Calculated properties

Q: What does r2SCAN, Reuss's bound at 300 K give for YAl (Pm-3m)?
A: The Reuss bulk modulus K_R at 300 K (r2SCAN) is 62.6 GPa.

Task: estimate the r2SCAN, Reuss's bound at 300 K result for Al6MoO12 (R-3).
Answer: Reuss bulk modulus K_R at 300 K (r2SCAN) 229.4 GPa

Task: estimate the r2SCAN, Reuss's bound at 300 K result for Nb2SnC MAX phase (P63/mmc).
Answer: Reuss bulk modulus K_R at 300 K (r2SCAN) 162.9 GPa
As measured, it has a bulk modulus of 180 GPa (211 MAX phase, hexagonal, powder, 300 K, high-pressure synchrotron XRD in DAC).

Q: What does r2SCAN, Reuss's bound at 300 K give for GdNiAl2 (Cmcm)?
A: The Reuss bulk modulus K_R at 300 K (r2SCAN) is 86.4 GPa.